Calculated properties

- As$_{2}$Te$_{3}$(100)/LaSF(001) heterostructure: r2SCAN+rVV10 with HSE06 band edges valence-band offset (As$_{2}$Te$_{3}$ minus LaSF) 1.79 eV, conduction-band offset (As$_{2}$Te$_{3}$ minus LaSF) 0.103 eV
- LaYCu$_{2}$O$_{4}$ (No. 164): r2SCAN meta-GGA K/G 4.01, longitudinal sound velocity 5.46 km s⁻¹, transverse speed of sound 2.36 km s⁻¹, average sound velocity 2.67 km s⁻¹, Θ$_{D}$ 311 K, minimum lattice thermal conductivity 0.87 W/(m·K)
- Hf$_{4}$InAsN$_{2}$ (No. 187): r2SCAN meta-GGA ⟨ε$_{2}$^inter⟩ (800–2500 nm) 35
- Rh2CuZn3 (P4/mmm): r2SCAN meta-GGA ρλ product along the least favorable axis 17.9 ×10⁻¹⁶ Ω m²
- Sr4BiSbO (Cmcm): r2SCAN+rVV10 cell volume per atom 30.7 Å³/atom
- RhCuSi (No. 129): r2SCAN meta-GGA mean Bader charge on rhodium atoms -0.57 e, mean Bader charge on copper atoms -0.02 e, mean Bader charge on silicon atoms 0.59 e
- Cs$_{2}$Sn(IO$_{3}$)$_{6}$ (No. 148): r2SCAN meta-GGA elastic constant C$_{11}$ 59.0 GPa, elastic constant C$_{12}$ 18.7 GPa, elastic constant C$_{13}$ 6.5 GPa, elastic constant C$_{33}$ 49.4 GPa, elastic constant C$_{44}$ 17.6 GPa, elastic constant C$_{14}$ -3.3 GPa
- Sc3Cr2Mn7 (C2): r2SCAN meta-GGA Drude plasma frequency 1.03 eV, rms band velocity at the Fermi level 0.92 ×10⁵ m/s, ρ$_{0λ}$ product 47.3 ×10⁻¹⁶ Ω m², ω$_{p}$,min 0.84 eV, max. plasma freq. 1.18 eV, best-axis ρλ 36.2 ×10⁻¹⁶ Ω m²
- CaEuP$_{2}$O$_{7}$ (No. 2): r2SCAN meta-GGA cell volume per atom 13.2 Å³/atom
- Y3BiO7 (P-1): r2SCAN meta-GGA heat of formation -3.00 eV atom⁻¹
- amorphous Si53B47 oxynitride with 46% N: r2SCAN+rVV10 (remark: a learned potential made the glass) ε$_{∞}$ 2.82, ε$_{s}$ 5.04
- LaRu$_{4}$Sb$_{12}$ (No. 204): r2SCAN meta-GGA antimony electric field gradient (EFG) asymmetry parameter 0.39, magnitude of the Sb quadrupole coupling constant 253 MHz, position of the highest-frequency peak in the antimony NQR spectrum 73.7 MHz
- AlCr$_{3}$VS$_{8}$ (No. 160), (12$\bar{3}$2) slab, terminated by S over CrS (out of Cr$_{2}$S$_{3}$), VS$_{2}$ (out of CrVS$_{4}$) and Al and, on the other side, terminated by CrS$_{2}$ (out of CrVS$_{4}$) over CrS$_{2}$ (out of Cr$_{2}$S$_{3}$) and Al: r2SCAN meta-GGA mean surface excess energy per unit area 0.65 J m⁻², mean tensile surface stress averaged over in-plane directions 0.5 N/m
- NaPdPu$_{2}$S$_{4}$ (No. 63): r2SCAN meta-GGA Pd-projected spin moment magnitude from a calculation with spin-orbit coupling 0.15 Bohr magnetons, Pu-projected spin moment magnitude from a calculation with spin-orbit coupling 4.35 Bohr magnetons, S-projected spin moment magnitude from a calculation with spin-orbit coupling 0.09 Bohr magnetons, total spin magnetic moment with spin-orbit coupling 8.96 μB per formula unit
- MgNiP2O7 (P-1): r2SCAN+U compression modulus 66 GPa
- Rb$_{4}$Y$_{3}$PaS$_{8}$ (No. 166): r2SCAN+rVV10 E$_{hull}$ 28 meV per atom, cohesion energy 5.04 eV atom⁻¹, calculated density 4.20 g/cm3, ΔH$_{f}$ (incl. SOC) -2.049 eV atom⁻¹
- Bi$_{2}$SeS$_{2}$ (No. 62): Boltzmann equation in r2SCAN+rVV10 ratio of coherence conductivity κ$_{c}$ to total lattice thermal conductivity κ$_{L}$ at 300 K (BTE with the r2SCAN functional) 14.90 %, r2SCAN Boltzmann-equation mean phonon linewidth relative to frequency at 300 K 4.07 %, r2SCAN BTE lattice thermal conductivity at 300 K, averaged over x, y and z 1.21 W/(m·K) [experiment: thermal conductivity 0.72 W/(m K) (polycrystal, 98% dense, 295 K, less the electrons' part, laser flash)]
- Co$_{2}$Ni$_{2}$Ga$_{3}$Hg (No. 69): PBEsol+SOC average DOS within approximately ±0.4 eV of the Fermi level 0.629 states/eV per atom, maximum atom-resolved spin moment 0.718 Bohr magnetons, maximum absolute site-resolved orbital moment m$_{orb}$ 0.049 Bohr magnetons
- TiPtZn$_{2}$ (No. 216): r2SCAN meta-GGA heat of formation -0.60 eV atom⁻¹
- ScAuSn$_{5}$ (No. 123), lattice parameters set to ScAuIn$_{5}$ values: r2SCAN+SOC (remark: doubtful) average DOS within approximately ±0.2 eV of the Fermi level 0.642 states/eV per atom
- CuV$_{2}$(PO$_{4}$)$_{3}$ (No. 5): HSE06 hybrid DFT computed minimum direct band gap 0.55 eV
- Zr$_{2}$Ni$_{6}$Zn (No. 164): r2SCAN meta-GGA CIE 1976 lightness 83, CIE 1976 a* coordinate -2, CIELAB b* 5, CIELAB chroma C* 5
- Hf3CBi2 (Immm): r2SCAN+rVV10 imaginary part of the interband dielectric function at 0.5 eV 38, imaginary part of the interband dielectric function at 0.75 eV 30, imaginary part of the interband dielectric function at 1 eV 17, imaginary part of the interband dielectric function at 1.25 eV 12, imaginary part of the interband dielectric function at 1.5 eV 10, imaginary part of the interband dielectric function at 2 eV 14
- CaIrIn (No. 189): r2SCAN meta-GGA magnitude of the In quadrupole coupling constant 46.1 MHz, position of the highest-frequency peak in the indium NQR spectrum 7.63 MHz
- IrP$_{3}$O$_{9}$ (No. 2), N on the O site, Wyckoff position 2i (0.48, 0.17, 0.23), at the chemical potential limit that most favours the defect: r2SCAN with HSE06 band edges (remark: further charges may be stable) formation energy (charge 0, Fermi level at VBM) 2.17 eV, formation energy (charge -1, Fermi level at VBM) 3.78 eV
- δ-Al$_{3}$Ni$_{2}$, Mo on the Al site (6-fold site), substituted fraction x = 1/18: DFT (PBEsol) average DOS within approximately ±0.4 eV of the Fermi level 0.381 states/eV per atom
- HfZrNb$_{2}$Ge$_{2}$ (No. 107): DFT (PBEsol) lowest ω$_{opt}$(Γ) (< 0 if imaginary) 101.3 cm-1
- Au$_{4}$Ga$_{3}$Sn (No. 25): r2SCAN meta-GGA imaginary part of the interband dielectric function at 0.5 eV 120, imaginary part of the interband dielectric function at 0.75 eV 83, imaginary part of the interband dielectric function at 1 eV 63, imaginary part of the interband dielectric function at 1.25 eV 54, imaginary part of the interband dielectric function at 1.5 eV 38, imaginary part of the interband dielectric function at 2 eV 24
- non-crystalline silicon magnesium oxynitride (Si$_{0.83}$Mg$_{0.17}$O$_{0.452}$N$_{0.918}$): r2SCAN+rVV10 (remark: a learned potential made the glass) harmonic specific heat at 100 K 0.199 J/g·K, harmonic specific heat at 150 K 0.357 J/g·K, harmonic specific heat at 200 K 0.499 J/g·K, harmonic specific heat at 250 K 0.622 J/g·K, harmonic specific heat at 300 K 0.724 J/g·K, harmonic specific heat at 400 K 0.876 J/g·K
- NaMgBN$_{2}$ (No. 119): MVS electron effective mass m* 0.47 m₀
- Ti$_{2}$FePt (No. 123): r2SCAN meta-GGA σ$_{abs}$/V for a small spherical nanoparticle in water at λ = 400–700 nm 14 μm²/μm³, σ$_{abs}$/V for a small spherical nanoparticle in water at λ = 700–1350 nm 5.5 μm²/μm³
- MoN2 (P63/mmc), at 300 K: r2SCAN meta-GGA lattice thermal conductivity along the a axis 120 W/(m·K), LTC along the b-axis 120 W/(m·K), lattice thermal conductivity along [001] 140 W/(m·K)